r²SCAN+rVV10 run on hexagonal Zr(0001)/tetragonal SrWO4(101) stack (remark: this method failed a lab check: work of separation) finished: work of separation = 1.31 J m-2
GGA-PBEsol run on Ni2KSe2 (space group I4/mmm), pressure: 8 GPa finished: room-temperature resistivity = 73.9 μΩ·cm [measured: Ni2KSe2 (I4/mmm) at ambient pressure: resistivity 350 μΩ cm (polycrystal, 295 K)]
r²SCAN and r²SCAN+rVV10 run on rock-salt NaBr (space group Fm-3m) finished: static εr = 5.7 [measured: static permittivity 6.27 (298 K)]
r²SCAN run on Ga3Zn5Y2 (space group Ibam) finished: width of the energy range where the principal components of Re ε differ in sign = 0.00 eV, average imaginary part of the interband relative permittivity (800–2500 nm) = 25
r²SCAN run on β-OsP4, (111) surface plane, top layer P, then P and Os finished: tensile surface stress τ averaged over in-plane directions = 0.5 N/m
r²SCAN run on SrY(BO3)2 (space group R-3) finished: TC = 62 K
HSE06 with spin–orbit coupling run on delafossite InAgO2 finished: Seebeck tensor component Saa at 900 K without doping = -382 μV K⁻¹, Seebeck tensor component Scc at 900 K without doping = -651 μV K⁻¹
HSE run on GdNi(SO4)(OH)3 (space group Pnma) finished: magnitude of the largest Gd magnetic moment within atomic spheres = 6.89 Bohr magnetons, magnitude of the largest Ni magnetic moment within atomic spheres = 1.72 Bohr magnetons